First-principles data

formula, symmetry, case, lab value, method, theoretical energy gap [eV]
Cu6La2Sr(10-10), P6/mmm, 6.4 Å film, -, HSEsol, 0.00
Pt4Ge3As2Te3, R3, -, -, DFT-HSE06, 0.25
CdCl2-type NiCl2, R-3m, -, "band gap = 4.7 eV (single crystal, 100 K, photoconductivity)", r2SCAN+U+rVV10, 3.19
ULa6O12, R-3, -, -, DFT-HSE06, 3.74
NiCuAg8, Cmmm, -, -, DFT-PBEsol, 0.00
3R-TaSe2, -, at 8 GPa, "TaSe2 (R3m) at ambient pressure: band gap = 0 eV (a metal, no gap)", HSE06+D3(BJ), 0.00
ordered Rb0.5K0.5MgBi, P4mm, -, -, DFT-HSE06, 0.97
HfV8Mo2W, P3m1, -, -, DFT (LDA), 0.00